DFT results

crystal	symmetry	system	functional	remark	result	expt.
LaNi2Si2	I4/mmm	-	r²SCAN	-	unscreened plasma frequency 4.6 eV; r.m.s. band velocity at the Fermi level 0.48 ×10⁶ m/s; density of states at the Fermi level for both spins 0.59 per eV per atom; electron–phonon coupling constant λ 0.46; λtr 0.49; phonon energy at which the cumulative transport electron-phonon coupling reaches half its total 14 meV	-
Cu2CoBr5	Cm	-	r2SCAN+U+rVV10	-	magnetic moment 0.2 Bohr magnetons per atom	-
NaTiSe2	R-3m	double counting: fixed, bands: pbesol, kelvin: 600	PBEsol+DMFT at 600 K with a fixed double counting	-	spectral weight on magnetic ions normalised to the total at the poorer edge of the DMFT energy gap, assigned 0 if there is no gap or a broad band sets it 0.00 %	-
Cs3(SeO4)2	C2	-	r2SCAN shifted to the HSE06 gap	-	calculated absorption onset relative to the band gap 0.00 eV; photon energy at which the direct absorption coefficient reaches 10 μm⁻¹ 2.17 eV; linear absorption coefficient (direct transitions, 589 nm) 0.00 per μm; ideal solar cell efficiency for a 0.5 μm thick absorber with direct absorption only 14.9 %	-
Ru2PtGa3	P4/mmm	neutral Ga-on-Ru antisite, 24-atom cell, from the pure elements	PET-OMAD-S (machine-learned potential)	-	defect formation energy 1.1 eV	-
ZrCo4P2	P42/mnm	-	r²SCAN	-	bulk modulus B0 202 GPa	-
Sr3Rh2Ga4	C2/m	-	r²SCAN	-	Sr 4d contribution to N(EF) in states per eV per Sr atom 0.40; Rh 4d contribution to N(EF) in states per eV per Rh atom 0.49; Ga 4s contribution to N(EF) in states per eV per Ga atom 0.046; Ga 4p contribution to N(EF) in states per eV per Ga atom 0.58	-
tin hexaselenohypodiphosphate	P21/c	substitutional O impurity at the Se site, 4e (0.1, 0.19, 0.94)	r2SCAN+rVV10 with HSE06 band edges	-	(2-/0) level relative to the valence band maximum 1.42 eV; (2-/0) level's depth below the conduction band minimum 0.29 eV	-
t-hafnium(IV) oxide	-	+2.4% (100) biaxial strain, out-of-plane dimension fixed	SCAN+rVV10	-	calculated lowest direct bandgap 5.259 eV	unstrained HfO2 (monoclinic, P21/c): smallest direct gap = 5.61 eV (powder, 300 K, diffuse reflectance)
SrSbH	R3m	-	PET-OMat-S (machine-learned potential)	-	GH 14.21 GPa; Young's modulus (Voigt–Reuss–Hill average) 36.32 GPa; elastic tensor component C11 46.07 GPa; elastic tensor component C12 18.17 GPa; elastic tensor component C13 19.77 GPa; elastic tensor component C33 38.49 GPa	-
BaCa4Se5	C2/m	n-type conduction	HSE06 + SOC	-	thermoelectric power at 300 K and a carrier density of 1e+18 cm⁻³ -482 μV K⁻¹; thermoelectric power at 300 K and a carrier density of 1e+19 cm⁻³ -289 μV K⁻¹; thermoelectric power at 300 K and a carrier density of 1e+20 cm⁻³ -121 μV K⁻¹; thermoelectric power at 300 K and a carrier density of 1e+21 cm⁻³ -30 μV K⁻¹	-
Al3Ru2	P-3m1	-	optB88-vdW	-	D(E) averaged from about 0.2 eV below to about 0.2 eV above EF 0.378 states/eV per atom	-
strontium metaniobate	C2/m	-	r²SCAN	-	specific heat cv at 298 K 0.462 J/(g K)	-
plumbic oxide	Pnma	(001) surface plane, film 8.5 angstroms in thickness	LDA	doubtful: the cells may differ in a second way, such as a distortion that only some of them made, so their differences needn't come from the stated change	surface electron affinity 7.9 eV	-
SrMg2PtSn	Fmm2	-	HSE03	-	D(E) averaged from about 0.4 eV below to about 0.4 eV above EF 0.439 states/eV per atom	-
Sc2ZnN	Cmcm	-	r²SCAN	-	volume-normalized absorption cross section of a small nanosphere in water (400–700 nm) 21 μm²/μm³; volume-normalized absorption cross section of a small nanosphere in water (700–1350 nm) 6.5 μm²/μm³	-